Computed values

formula  symmetry  case  functional  result  experiment
Cu1 Fe2 Ge2  #51  -  PBEsol+DMFT at 600 K with a fixed double counting, paramagnetic  DMFT gap in the paramagnetic phase 0.0 eV; m*/m_DFT from DMFT 2.14; γ_DMFT per f.u. 25.5 mJ/(mol K²); highest DMFT-calculated instantaneous local moment along the quantization axis 1.98 μ_B; largest long-lived local moment of the paramagnet along a single axis from dynamical mean-field theory 1.03 μ_B  band gap 0 eV (a metal, no gap), Sommerfeld coefficient 25.2 mJ/(mol K²) (at a low temperature, from the heat capacity, on a polycrystal)
As3 La8 P4  #12  -  r2SCAN+rVV10  energy above the ground-state hull 20 meV atom⁻¹; cohesive energy (E_coh) 5.51 eV per atom; density of states at the Fermi level 0.39 per eV per atom; bare Sommerfeld coefficient 14.0 mJ/(mol K²); ρ_calc 5.42 g/cc  -
Cr5 Mo1 P4 Zr1  #38  -  PBEsol+DMFT  coefficient of the T-linear term in the electronic heat capacity 38.01 mJ/(mol K²)  -
ordered Zr0.5Ti0.5NiGe2  #99  pressurized to 10 GPa  PBEsol+DMFT  coefficient of the T-linear term in the electronic heat capacity 6.544 mJ/(mol K²)  -
Ir1 Pt4 Zn5  #123  -  r²SCAN  energy above the ground-state hull 22 meV atom⁻¹; cohesive energy (E_coh) 4.25 eV per atom; density of states at the Fermi level 0.28 per eV per atom; bare Sommerfeld coefficient 6.6 mJ/(mol K²); ρ_calc 15.36 g/cc; DFT+SOC formation energy -0.504 eV per atom  -
Co1 Cu1 In4 Sc2  #38  -  r²SCAN  energy above the ground-state hull 72 meV atom⁻¹; cohesive energy (E_coh) 3.58 eV per atom; density of states at the Fermi level 0.45 per eV per atom; bare Sommerfeld coefficient 8.56 mJ/(mol K²); ρ_calc 7.23 g/cc  -
Ta5W2  R-3m  -  r²SCAN  energy above the ground-state hull 5 meV atom⁻¹; cohesive energy (E_coh) 8.02 eV per atom; density of states at the Fermi level 0.94 per eV per atom; bare Sommerfeld coefficient 15.47 mJ/(mol K²); ρ_calc 17.41 g/cc; DFT+SOC formation energy -0.061 eV per atom  -
Cs1 O4 P1 Pb1  #62  -  r²SCAN  constant-volume heat capacity at 50 K 52.5 J/(mol K); constant-volume heat capacity at 100 K 81.2 J/(mol K); constant-volume heat capacity at 200 K 111.3 J/(mol K); constant-volume heat capacity at 298 K 130.2 J/(mol K); constant-volume heat capacity at 600 K 157.5 J/(mol K); constant-volume heat capacity at 1000 K 167.3 J/(mol K)  -